First-principles data

r²SCAN+rVV10 with HSE06 band edges gives the point defect Eu_{Ag} in AgGaSiSe4 (space group No. 82) a number of unpaired electrons in the +1 charge state of 7 and a number of unpaired electrons in the -1 charge state of 7.
r²SCAN+rVV10 gives MgGa2Se4 (space group I-4) (at 300 K) a κL along a of 5.7 W m⁻¹ K⁻¹, a κph ∥ b of 5.7 W m⁻¹ K⁻¹ and a c-axis lattice thermal conductivity of 8.5 W m⁻¹ K⁻¹.
DFT-r2SCAN gives Ti3NiIr2In2Al (space group No. 38) (remark: metallic, and in good metals electrons carry most of the heat) a B/G of 2.04, a longitudinal wave velocity of 5.30 km s⁻¹, a vt of 2.88 km s⁻¹, an average speed of sound of 3.22 km s⁻¹, a Debye temperature TD of 381 K and a minimum lattice thermal conductivity of 0.97 W m⁻¹ K⁻¹.
DFT-r2SCAN predicts that SrAuAl (space group No. 194) has an enthalpy of formation of -0.62 eV per atom.
r²SCAN+rVV10, against HSE06's band edges gives In on Cd's site in Mg2Cd2TeSe3 (space group C2) a donor level below the CBM of 0.39 eV, an ionisation energy of the defect's deepest level with respect to the closer band edge of 0.39 eV, a defect emission peak energy of 1.30 eV and a classical barrier for nonradiative carrier capture of 0.61 eV.
DFT-HSE06 predicts that the point defect F_{O} in lanthanum oxyorthosilicate (space group No. 15) (atomic position 4e: 0, 0.25, 0.25) has a charge-state transition level (0/1+) referenced to the VBM of 5.13 eV and a charge-state transition level (0/1+) under the CBM of 0.44 eV.
DFT-r2SCAN predicts that LaSiBO5 (space group No. 144) has an electronic part of the relative permittivity (εel) of 3.27, an ionic permittivity of 7.63, a refractive index (RI) of 1.81, a birefringence δ of 0.014, an optical reflectivity at photon energies below Eg of 0.083 and an αe of 9.49 Å³ per formula unit.
PET-OMat-S (machine-learned potential) predicts that NbRh3 (space group No. 221) has an enthalpy of formation of -0.51 eV per atom.
DFT-r2SCAN gives Ga(SO4)F (space group No. 2) (at T = 600 K) a wavenumber below which modes carry 50% of the heat in a polycrystal with 100 nm grains of 89 1/cm and a wavenumber below which modes carry 90% of the heat in a polycrystal with 100 nm grains of 306 1/cm.
As measured, YInO3 (P63cm) has a band gap of 3.8 eV (powder, diffuse reflectance edge). r²SCANh gives hexagonal yttrium indium oxide (space group No. 185) a theoretical electronic band gap of 3.44 eV.
DFT-r2SCAN predicts that a chemically disordered alloy of Al3.778B0.222C3 (space group No. 166) has an enthalpy of formation of -0.17 eV per atom.
DFT-r2SCAN predicts that ErRhSn (space group P-62m) has a second-order elastic constant C11 of 192 GPa, a second-order elastic constant C12 of 86.4 GPa, a second-order elastic constant C13 of 99.0 GPa, a second-order elastic constant C33 of 141 GPa and a second-order elastic constant C44 of 58.1 GPa.
DFT-r2SCAN predicts that the (20-1) Ba2RuF8 surface (space group No. 12) (top layer F, then F and Ba) has a γ_surf of 0.31 J m-2.
PET-OMAD-S (machine-learned potential) predicts that ZnSn (space group No. 187) has an average volume per atom of 21.4 Å^3/atom.
DFT-r2SCAN predicts that Mg3Pd2Ag3 (space group No. 189) has a mean Bader charge on magnesium atoms of 1.57 e, a mean Bader charge on palladium atoms of -1.55 e and a mean Bader charge on silver atoms of -0.54 e.
DFT-r2SCAN predicts that Ti4CNS2 (space group P-3m1) has a ρλ figure of merit along the worst transport axis of 19.8 ×10⁻¹⁶ Ω m².
DFT-r2SCAN predicts that Sr2ScAlO5 (space group No. 36) (at T = 600 K) has a median velocity of phonons carrying heat along the best-conducting direction of 2.3 km s⁻¹ and a median phonon lifetime (heat-carrying modes, κ_max direction) of 1.5 ps.
DFT-PBEsol predicts that the (110) Mg3TiNi4 surface (space group No. 123) (film thickness 4.2 Å) has a vacuum work function of 3.64 eV.
DFT-r2SCAN predicts that Mo3Ni (space group No. 65) has an electric field gradient (EFG) Vzz at nickel nuclei of -0.45 ×10²¹ V/m², a (Vxx − Vyy)/Vzz at the Ni site of 0.86, a Ni quadrupolar coupling constant CQ (absolute value) of 1.78 MHz and a max. NQR freq. (Ni) of 0.993 MHz.
PBEsol, at the ground state's structure predicts that CaAlO(BO3) (space group No. 37) has a Ce(III) 5d level depth below EC (est.) of 0.53 eV.
r²SCAN+rVV10 with HSE06 band edges predicts that single-layer WSSe (S side down) on a W(100) electrode (remark: this method failed a lab check: a barrier's change between two contacts, against spectra) has an electron Schottky barrier of 0.558 eV and a hole Schottky barrier of 1.37 eV.
r²SCAN+rVV10 gives KAuZrTe2Se (space group No. 11) a Zr quadrupolar coupling constant CQ (absolute value) of 17.2 MHz, a max. NQR freq. (Zr) of 4.76 MHz, an electric field gradient (EFG) Vzz at selenium nuclei of 20.2 ×10²¹ V/m² and a (Vxx − Vyy)/Vzz at the Se site of 0.18.
DFT-r2SCAN predicts that LaIrP2 (space group No. 166) has a mean Bader basin volume V_Bader of La of 20.3 Å³, a mean Bader basin volume V_Bader of Ir of 18.8 Å³ and a mean Bader basin volume V_Bader of P of 17.9 Å³.
DFT-r2SCAN gives RhIrZn2 (space group No. 8) a number of electrons in occupied 4d states per Rh atom of 8.6, a rhodium 4d band centre (filled states only, Fermi level at zero) of -2.58 eV, a number of electrons in occupied 5d states per Ir atom of 8.3, an iridium 5d band centre (filled states only, Fermi level at zero) of -2.88 eV, a number of electrons in occupied 3d states per Zn atom of 10 and a zinc 3d band centre (filled states only, Fermi level at zero) of -7.28 eV.
MS2 predicts that BeZnS2 (space group No. 160) ((0001) plane strained biaxially by -1.6%) has a theoretical electronic band gap of 3.00 eV.
DFT-PBEsol gives Au6In (space group No. 123) an average volume per atom of 18.8 Å^3/atom.
PET-MAD-S 1.6 (machine-learned potential) predicts that Cu2ZnGeSTe3 (space group No. 39) has a modulus of rigidity (Hill average) of 23.57 GPa, a Hill-averaged Young's modulus of 61.97 GPa, a highest phonon frequency at q = 0 for the cell used in the calculation of 304.6 1/cm, a total energy with respect to the Cm-ordered phase of 25.28 meV/atom, an isotropic Poisson ratio (VRH) of 0.315 and an aggregate compressional wave velocity VP of 3.927 km s⁻¹.
DFT-r2SCAN predicts that Sr2Zn4In3Sn (space group No. 115) has an interband ε2 at 0.5 eV of 51, an interband ε2 at 0.75 eV of 31, an interband ε2 at 1 eV of 17, an interband ε2 at 1.25 eV of 14, an interband ε2 at 1.5 eV of 21 and an interband ε2 at 2 eV of 20.
r²SCAN + SOC predicts that positive charge carriers (holes) in tetradymite-type Sb2Te2Se (remark: The undoped crystal's own electrons and holes change the coefficient by 10 μV/K or more up to 10¹⁸ per cm³ at 300 K, up to 10¹⁹ at 600 K and up to 10²⁰ at 900 K, and the second set's often at heavier doping and lower temperature too. Those values hang on the gap, and on giving electrons and holes the same relaxation time. r2SCAN usually makes a gap too narrow. HSE06 gives these bands a gap of 0.03 eV) has a Seebeck coefficient at 600 K and a carrier concentration of 1e+19 cm⁻³ of 261 μV K⁻¹, a Seebeck coefficient at 600 K and a carrier concentration of 1e+20 cm⁻³ of 200 μV K⁻¹ and a Seebeck coefficient at 600 K and a carrier concentration of 1e+21 cm⁻³ of 75 μV K⁻¹.
DFT-r2SCAN predicts that CeOs4As12 (space group Im-3) (remark: metallic, and in good metals electrons carry most of the heat) has a B/G of 1.48, a longitudinal wave velocity of 5.38 km s⁻¹, a vt of 3.20 km s⁻¹, an average speed of sound of 3.55 km s⁻¹, a Debye temperature TD of 400 K and a minimum lattice thermal conductivity of 0.94 W m⁻¹ K⁻¹.
DFT-r2SCAN predicts that SrMnPtO6 (space group P312) has a number of electrons in occupied 3d states per Mn atom of 4.8, an occupied Mn 3d band centre relative to the VBM of -3.49 eV, a number of electrons in occupied 5d states per Pt atom of 7.1, an occupied Pt 5d band centre relative to the VBM of -5.00 eV, a number of electrons in occupied 2p states per O atom of 4.9 and an occupied O 2p band centre relative to the VBM of -3.06 eV.
r²SCAN+rVV10 shifted to the HSE06 gap gives HfZrS4 (space group No. 12) a theoretical E_onset − Eg of 0.93 eV, a direct absorption edge (α = 10 μm⁻¹) of 2.72 eV, a direct optical absorption coefficient α at λ = 589 nm of 0.31 per μm and a photovoltaic efficiency limit of a 0.5 μm film from direct optical transitions of 11.4 %.